- kesterite Ag2ZnGeSe4, Sr incorporated on the Ag sublattice, site 2c at 0 0.5 0.25, in the growth that favours it most: r²SCAN with HSE06 band edges charge-state +1 formation energy (E_F at the VB maximum) 0.27 eV, charge-state 0 formation energy (E_F at the VB maximum) 1.52 eV, charge-state -1 formation energy (E_F at the VB maximum) 3.14 eV
- Y2Ti4O11 (C2/c), holes: r²SCAN + spin-orbit coupling (remark: The holes are so heavy that they may hop rather than move in bands, which the calculation assumes) Seebeck coefficient (1e+18 cm⁻³ doping, 600 K) 813 μV K⁻¹, Seebeck coefficient (1e+19 cm⁻³ doping, 600 K) 615 μV K⁻¹, Seebeck coefficient (1e+20 cm⁻³ doping, 600 K) 417 μV K⁻¹, Seebeck coefficient (1e+21 cm⁻³ doping, 600 K) 222 μV K⁻¹
- Ca2CdSb2 (Pnma): r²SCAN+rVV10 main component V_zz of the EFG tensor at Cd 5.57 ×10²¹ V/m², EFG asymmetry (Cd) 0.42
- tetragonal TaPd2Cu (I4/mmm): r²SCAN unscreened free-carrier plasma energy ħω_p 2.99 eV, lowest unscreened intraband plasma energy over electric-field directions 2.56 eV, energy of the lowest plasmon mode 13.38 eV, solar energy absorption of an opaque layer 47 %, VLT (10 nm film) 18 %, spectral width of the hyperbolic regime 0.00 eV
- tetragonal Ga2AlNSb2 (I-4m2): OFR2 V/N 19.9 Å^3/atom
- double perovskite Ba2FeMoO6 (Fm-3m): r²SCAN maximum local magnetic moment 3.74 μB, magnetic polarization J 0.36 T, magnitude of the spin polarization at the Fermi level 100 %, energy of the lowest non-ferromagnetic order relative to the ferromagnetic state 34 meV per magnetic atom [observed: ordered moment 4.1 μB (for Fe, give or take 0.1, at 10 K, by neutron diffraction, on a powder), saturation moment per atom 0.372 μB (polycrystal, 10 K, SQUID magnetometry)]
- 3R-NbS2 (R3m): r²SCAN+rVV10 linear thermal expansion coefficient α_a at room temperature 6.9 10⁻⁶/K, axial thermal expansivity (1/b)(db/dT) at room temperature 6.9 10⁻⁶/K, axial thermal expansivity α_c at room temperature 11.5 10⁻⁶/K
- rhombohedral MnIn2SnO6 (R3): r²SCAN+U modulus of the Mn atomic spin moment with SO coupling 4.20 μB